Calculated properties

[PET-MAD-S 1.6 (machine-learned potential)] KAg2PCl6 (R3): average volume per atom = 28.0 Å³ per atom
[Stillinger-Weber (force field)] Hg5STe4 (#44): average volume per atom = 31.7 Å³ per atom
[r²SCAN] scheelite-type MoSrO4 (#88), +0.75% biaxial strain parallel to (001): average volume per atom = 14.7 Å³ per atom; vs expt.: unstrained MoSrO4 (I41/a): volume = 14.64 Å³/atom (298 K, diffraction)
[GGA-PBEsol] Cd3Hg2S4Te (#160): average volume per atom = 26.7 Å³ per atom
[r2SCAN+rVV10] Sr5As3F (#140): average volume per atom = 28.3 Å³ per atom
[DFT-LDA] ZrGeO4 (#65), at 6 gigapascals: average volume per atom = 10.6 Å³ per atom; vs expt.: ZrGeO4 (I41/a) at ambient pressure: volume = 10.41 Å³/atom (diffraction)
[r²SCAN] SrFe4P12 (Im-3): average volume per atom = 14.1 Å³ per atom
[r²SCAN] Am2AuP2O (C2/m): average volume per atom = 19.8 Å³ per atom
[GGA-PBEsol] Cu2Si (P4/nmm): average volume per atom = 12.6 Å³ per atom
[r²SCAN] NiMgAs (#166): average volume per atom = 15.5 Å³ per atom
[r²SCAN] Nb42Hf7Ge23 (#6): average volume per atom = 17.5 Å³ per atom
[r2SCAN+D4] BaHOI (P63mc), at 1.5 GPa: average volume per atom = 25.0 Å³ per atom